{"formula": "Na2W3S4", "sg": "R-3", "xc": "DFT (r2SCAN)", "crystal density [g/cm^3]": 7.21, "decomposition energy (negative if stable) [meV per atom]": 107, "E_coh per atom [eV atom⁻¹]": 4.98}
{"formula": "amorphous (HfO2)0.648(La2O3)0.117(SiO2)0.235", "xc": "r2SCAN+rVV10", "remark": "a learned potential made the glass", "cv (harmonic, 100 K) [J/(g K)]": 0.136, "cv (harmonic, 150 K) [J/(g K)]": 0.199, "cv (harmonic, 200 K) [J/(g K)]": 0.249, "cv (harmonic, 250 K) [J/(g K)]": 0.286, "cv (harmonic, 300 K) [J/(g K)]": 0.314, "cv (harmonic, 400 K) [J/(g K)]": 0.352}
{"formula": "IrCuZn2", "sg": "Cmmm, #65", "xc": "DFT (r2SCAN)", "Re εr at 633 nm wavelength": -3.2, "ε2 at 633 nm": 14}
{"formula": "Ba2MnTaO6", "sg": "I4/mmm, #139", "xc": "r2SCAN+U", "modulus of rigidity [GPa]": 89, "elastic modulus [GPa]": 222}
{"formula": "Sr3Ti2MoO9", "sg": "C2/m, #12", "xc": "r2SCAN+U", "volume per atom [Å^3/atom]": 12}
{"formula": "BaInBi4", "sg": "F-43m", "xc": "r2SCAN+rVV10", "barium 5p occupation number per atom": 6.0, "occupied Ba 5p band center relative to the Fermi level [eV]": -14.46, "indium 5s occupation number per atom": 1.9, "occupied In 5s band center relative to the Fermi level [eV]": -4.79, "indium 5p occupation number per atom": 1.4, "bismuth 6s occupation number per atom": 1.9}
{"formula": "La2Au3Si3", "sg": "Pmmn, #59", "xc": "DFT (r2SCAN)", "N(EF) with SOC [per eV per atom]": 0.39}
{"formula": "Mn4Fe2PbSi", "sg": "P-4m2, #115", "xc": "SevenNet-l3i5 (machine-learned potential)", "remark": "doubtful: it relaxed to a cell whose proportions differ from the given one's by over 8%", "lowest zone-centre optic mode frequency (negative when imaginary) [cm-1]": 81.61}
{"formula": "MgV3(SO4)6", "sg": "P1", "xc": "r2SCAN+U shifted to the HSE06 gap", "refractive index at 589 nm in a direction 9° from the a axis": 1.71, "real part of the refractive index at 589 nm with the electric field 37° off the b axis": 1.75, "refractive index at 589 nm nearly normal to the ab plane": 2.37}
{"formula": "α-CaF2(110)/body-centered cubic Mo(110) junction", "xc": "r2SCAN+rVV10", "remark": "this method missed its lab check", "out-of-plane static dielectric constant of the film": 6.96}
{"formula": "orthorhombic LiC(101)/orthorhombic La2TiO5(100) junction", "xc": "r2SCAN+rVV10", "work of separation (WoS) [J m-2]": 1.03, "shortest interatomic distance across the interface [Å]": 1.81, "interface dipole barrier [eV]": -0.62}
{"formula": "Y3FeCo8", "sg": "R-3m", "xc": "DFT (r2SCAN)", "volume per atom [Å^3/atom]": 15}
{"formula": "MgTi2Rh3", "sg": "P4/mmm", "case": "neutral Ti-on-Rh antisite (next to 4 Mg, 6 Rh and 4 Ti), 24-atom cell", "xc": "HSE12s", "DOS within ~0.4 eV of EF [states/eV per atom]": 0.513}
{"formula": "2H delafossite AgAlO2(10-10) surface", "case": "AgO2-terminated, with 2 Al beneath, from the bulk band edges", "xc": "DFT (r2SCAN)", "surface electron affinity (EA) [eV]": 3.9}
{"formula": "TiRhAs", "sg": "F-43m, #216", "xc": "DFT (r2SCAN)", "volume per atom [Å^3/atom]": 17, "experiment": "TiRhAs (Pnma): volume 14.88 Å³/atom (diffraction)"}
{"formula": "Ba2BiAlO6", "sg": "Fm-3m, #225", "case": "electron transport", "xc": "HSE06 with spin–orbit coupling", "thermoelectric power at 600 K and a carrier density of 1e+18 cm⁻³ [μV K⁻¹]": -370, "thermoelectric power at 600 K and a carrier density of 1e+19 cm⁻³ [μV K⁻¹]": -184, "thermoelectric power at 600 K and a carrier density of 1e+20 cm⁻³ [μV K⁻¹]": -59}
{"formula": "Cs2RbIr3S6", "sg": "Cm, #8", "xc": "DFT (r2SCAN)", "maximum zone-centre vibrational frequency of the computational cell [cm-1]": 363.0, "energy of mixing ΔE_mix (reference states: CsIrS2 and RbIrS2, both in space group R3m) [meV per atom]": 3.522}
{"formula": "amorphous TiO2", "case": "H on O's site, mean over sites", "xc": "hybrid DFT (HSE06)", "remark": "this method failed its lab check; a learned potential made the glass", "donor level (+/0) above Ev [eV]": 3.65, "donor level (+/0) below Ec [eV]": 0.59}
{"formula": "Zr4Pt", "sg": "I4/mmm, #139", "xc": "DFT (r2SCAN)", "hyperbolic bandwidth [eV]": 0.00, "average interband dielectric loss factor ε″ over the 800–2500 nm band": 52}
{"formula": "PtAl2 on InP(001)", "xc": "DFT (r2SCAN)", "energy per unit interface area [J m-2]": 0.76}
{"formula": "m-ZrO2", "case": "Ti_{Zr}-F_{i} associate", "xc": "DFT (r2SCAN)", "remark": "the host may rearrange around Ti_Zr–F_i(0); Ti_Zr–F_i can rearrange into a lower defect; the host may rearrange around F_i(0); F_i can rearrange into a lower defect", "E_bind for (Ti_{Zr}–F_{i})^{0} from Ti_{Zr}^{0} + F_{i}^{0} (positive = bound) [eV]": 0.22}
{"formula": "Fe2Pt", "sg": "I41/amd, #141", "xc": "DFT (r2SCAN)", "NN Fe–Fe separation [Å]": 2.63, "nearest-neighbour Fe–Pt distance [Å]": 2.63}
{"formula": "MoSi2O6", "sg": "C2/c", "xc": "r2SCAN+U", "Λ50 (r2SCAN+U phonon BTE, 300 K) [nm]": 9.6, "four-phonon contribution to the total scattering rate of heat-carrying phonons at 300 K (BTE, r2SCAN+U) [%]": 15.0, "ratio of polycrystalline (50 nm grains) to single-crystal lattice thermal conductivity at 300 K in r2SCAN+U [%]": 73.4}
{"formula": "Ti5MoAl2C4", "sg": "P3m1, #156", "xc": "HSE12s", "DOS within ~0.4 eV of EF [states/eV per atom]": 0.247}